At the DFT-r2SCAN level, orthorhombic RbAs [P2_12_12_1] shows a powder SHG coefficient of 4.09 pm/V, a max. d_SHG (all polarizations parallel) of 5.59 pm/V and a Miller coefficient of 0.026 pm/V.
At the rev-vdW-DF2 level, MgBePbSiAs4 [C2] (remark: doubtful: it includes the strain energy of another functional's geometry) shows an E_form of -0.11 eV per atom.
At the DFT-r2SCAN level, tetragonal InThNS2 [P4/nmm] shows an in-plane (ab) hole effective mass of 0.78 m_0.
According to DFT-r2SCAN, rhombohedral CrMn4Co10Ge5 [R-3m] has an electron occupation of the 3d subshell per chromium atom of 5.2, a DOS-weighted average of E − EF over occupied Cr 3d states of -1.94 eV, an electron occupation of the 3d subshell per manganese atom of 5.8, a DOS-weighted average of E − EF over occupied Mn 3d states of -2.40 eV, an electron occupation of the 3d subshell per cobalt atom of 8.0 and a DOS-weighted average of E − EF over occupied Co 3d states of -1.99 eV.
According to DFT-HSE06, Y2MgHf6O16 [R-3] has a theoretical bandgap energy of 5.91 eV.
According to r2SCAN+rVV10, a sheet of SnHgSe2 has a theoretical Eg (direct) of 0.511 eV.
According to r2SCAN+U+rVV10, trigonal RbMgCrCl6 [P312] has an electric field gradient Vzz at Cl of 10.5 ×10²¹ V/m², an EFG asymmetry parameter η at the Cl site of 0.71, a Cl quadrupolar coupling constant CQ (absolute value) of 20.8 MHz and a highest nuclear quadrupole resonance frequency of chlorine of 11.2 MHz.
According to DFT-r2SCAN, orthorhombic Rh2Cu3Pt3 [C222] has a mean atomic volume of 13.6 Å^3/atom.
According to r2SCAN + spin-orbit coupling, YAlSi [Cmcm] (remark: The undoped crystal's own electrons and holes change the coefficient by 10 μV/K or more up to 10²¹ per cm³ at 300 K, up to 10²¹ at 600 K and up to 10²¹ at 900 K, and the second set's often at heavier doping and lower temperature too. Those values hang on the overlap, and on giving electrons and holes the same relaxation time. r2SCAN can close a real gap) has a σc/τ (undoped, 300 K) of 400 ×10¹⁸ per Ω m s, a σc/τ (undoped, 600 K) of 400 ×10¹⁸ per Ω m s and a σc/τ (undoped, 900 K) of 400 ×10¹⁸ per Ω m s.
At the DFT-r2SCAN level, orthorhombic YIrZn [Pnma] shows an avg. Bader vol. (Y) of 14.7 Å3, an avg. Bader vol. (Ir) of 27.0 Å3 and an avg. Bader vol. (Zn) of 14.8 Å3.
At the DFT-r2SCAN level, tetragonal Ca2ScAg4Ge3 [P-4m2] shows a crystal density of 6.090 g/cc, a mean NN distance of 2.734 Å, an a of 4.181 Å, a c lattice constant of 12.08 Å and a mean distance between the Ag site and its first-shell neighbors of 2.707 Å.
At the r2SCAN+rVV10 with HSE06 band edges level, P42/nmc ZrO2(001) on I-43d Sc4C3(100) shows a VBM of ZrO2 relative to Sc4C3 of -4.47 eV and a CBM of ZrO2 relative to Sc4C3 of 0.26 eV.
According to r2SCAN+U, cubic Li2NiMn3O8 [P4_332] has a total magnetic moment per atom of 0.50 μB/atom. Experiment gives Li2NiMn3O8 (P4332) a saturation moment per atom of 0.4571 μB (cation-ordered cubic spinel, powder, 2 K, VSM magnetization isotherm).
According to r2SCAN+rVV10, orthorhombic NaCdSb [Pnma] (T = 300 K) has a phonon thermal conductivity of 1.0 W m⁻¹ K⁻¹, a lattice thermal conductivity without isotope scattering of 1.0 W m⁻¹ K⁻¹, a phonon thermal conductivity for a grain size of 100 nm of 0.81 W m⁻¹ K⁻¹, a lattice thermal diffusivity of 0.68 mm²/s, a volumetric specific heat at constant volume of 1.53 MJ/(m³ K) and a heat-capacity-weighted anharmonic linewidth-to-frequency ratio in percent of 4.6.
At the DFT-r2SCAN level, orthorhombic La6NiZn5 [Immm] shows a real dielectric function ε1(633 nm) of -3.0 and an imaginary part of the dielectric function at 633 nm of 22.
At the DFT-HSE06 level, MAX-phase Ti2GaN shows a DOS near EF (about ±0.2 eV) of 0.313 states/eV per atom.